First-principles data

## CoFeLiGe [I-4m2]
r2SCAN results
density: 6.79 g/cm³
energy above competing phases: 217 meV/atom
cohesive energy: 3.76 eV/atom
states at Fermi level: 0.51 per eV per atom

## IrRu [P-6m2]
PBEsol results
density: 17.77 g/cm³
mean distance to the nearest neighbour: 2.663 Å
lattice constant a: 2.709 Å
lattice constant c: 4.310 Å
mean distance from the Ru site to its 12 nearest neighbours: 2.686 Å

## Cr23C6-type Al3Co20B6
r2SCAN results
density: 7.82 g/cm³
energy above competing phases: 33 meV/atom
cohesive energy: 5.11 eV/atom
states at Fermi level: 0.86 per eV per atom

## Ti2CH2 [P-3m1]
r2SCAN results
density: 4.39 g/cm³
energy above competing phases: -101 meV/atom
cohesive energy: 5.17 eV/atom
states at Fermi level: 0.17 per eV per atom

## Ti2MnO4 [P41]
r2SCAN+U+rVV10 results
density: 4.43 g/cm³
energy above competing phases: -4 meV/atom
experimental value: Ti2MnO4 (spinel, Fd-3m): density = 4.37 g/cm³ (pycnometry)

## KOCN [Ima2]
r2SCAN+rVV10 results
density: 2.18 g/cm³
cohesive energy: 5.19 eV/atom

## monoclinic Cu2GeS3
r2SCAN+rVV10 results
density: 4.54 g/cm³
energy above competing phases: 8 meV/atom
cohesive energy: 4.01 eV/atom
experimental value: density = 4.36 g/cm³

## MgY3N [Pm-3m]
r2SCAN+rVV10 results
density: 4.39 g/cm³
energy above competing phases: 5 meV/atom
cohesive energy: 4.78 eV/atom
states at Fermi level: 0.79 per eV per atom

## RuBa2Cl6 [Fm-3m]
r2SCAN+rVV10 results
density: 4.50 g/cm³
energy above competing phases: 46 meV/atom
cohesive energy: 4.33 eV/atom

## InAgGeSe4 [I-4]
r2SCAN+rVV10 results
density: 5.31 g/cm³
energy above competing phases: 19 meV/atom
cohesive energy: 3.37 eV/atom

## Al12PbO19 [P63/mmc]
r2SCAN results
density: 4.69 g/cm³
energy above competing phases: 5 meV/atom
cohesive energy: 6.30 eV/atom
experimental value: density = 4590 kg/m³, or 4.59 g/cm³

## W3TeSe5 [Cm]
optB86b-vdW results
density: 9.18 g/cm³
energy above competing phases: 15 meV/atom

## TlBF4 [F-43m]
PBE results
density: 4.40 g/cm³
energy above competing phases: 23 meV/atom
cohesive energy: 4.77 eV/atom

## ZrCa6O8 [Fm-3m]
r2SCAN results
density: 3.51 g/cm³
energy above competing phases: 16 meV/atom
cohesive energy: 6.06 eV/atom

## Mn4FeGe [I41/amd]
r2SCAN results
density: 7.22 g/cm³
cohesive energy: 3.66 eV/atom
states at Fermi level: 0.43 per eV per atom

## GaCaSiH [P3m1]
PBEsol results
density: 3.498 g/cm³
mean distance to the nearest neighbour: 2.066 Å
lattice constant a: 4.056 Å
lattice constant c: 4.627 Å
mean distance from the Ca site to its 3 nearest neighbours: 2.360 Å
experimental value: a = 4.091, c = 4.763 Å (diffraction)

## scheelite-type MoBaO4
PBE results
density: 4.77 g/cm³
energy above competing phases: -149 meV/atom
cohesive energy: 6.03 eV/atom
experimental value: density = 4.975 g/cm³ (scheelite)

## GaMo5Li2 [I4/mmm]
PBE results
density: 7.91 g/cm³
energy above competing phases: 504 meV/atom
cohesive energy: 4.28 eV/atom
states at Fermi level: 0.84 per eV per atom

## Bi2AgS3Cl [P21/m]
PBE results
density: 6.46 g/cm³
energy above competing phases: 11 meV/atom
cohesive energy: 3.03 eV/atom

## Eu2AlS3Br [P21]
r2SCAN+rVV10 results
density: 4.80 g/cm³
energy above competing phases: 105 meV/atom
cohesive energy: 4.69 eV/atom

## MoMn2O4 [C2/c]
r2SCAN+U+rVV10 results
density: 5.43 g/cm³

## Sn2Na6Se7 [C2/c]
r2SCAN+rVV10 results
density: 3.75 g/cm³
energy above competing phases: 17 meV/atom
cohesive energy: 3.19 eV/atom
experimental value: Sn2Na6Se7 (monoclinic): density = 3.71 g/cm³ (single crystal, experimental density)

## MnKCl3 [Imma]
r2SCAN+U results
density: 2.09 g/cm³
experimental value: MnKCl3 (tetragonal perovskite): density = 2.67 g/cm³ (flotation in toluene)

## Cr5O12 [R32]
r2SCAN+U results
density: 2.98 g/cm³
energy above competing phases: 59 meV/atom

## RhLaSi [P213]
PBE results
density: 6.81 g/cm³
energy above competing phases: -10 meV/atom
cohesive energy: 5.80 eV/atom
states at Fermi level: 0.34 per eV per atom

## PON [Ima2]
r2SCAN results
density: 2.54 g/cm³
cohesive energy: 4.92 eV/atom

## CaLiGe2 [Pnma]
r2SCAN results
density: 3.80 g/cm³
energy above competing phases: -14 meV/atom
cohesive energy: 3.43 eV/atom
states at Fermi level: 0.33 per eV per atom

## MnVBr6 [R-3]
r2SCAN+U results
density: 4.54 g/cm³

## K3LuB2O6 [Pnma]
r2SCAN results
density: 4.04 g/cm³
energy above competing phases: 13 meV/atom
cohesive energy: 5.70 eV/atom

## Li2MnVF6 [R3]
r2SCAN+U results
density: 3.53 g/cm³
energy above competing phases: 23 meV/atom

## ZrLiSiAs [P4/nmm]
r2SCAN results
density: 5.00 g/cm³
energy above competing phases: 0 meV/atom
cohesive energy: 4.59 eV/atom
states at Fermi level: 0.16 per eV per atom

## Zn2Cu3Ca [Cccm]
r2SCAN results
density: 6.41 g/cm³
energy above competing phases: 0 meV/atom
cohesive energy: 2.98 eV/atom
states at Fermi level: 0.46 per eV per atom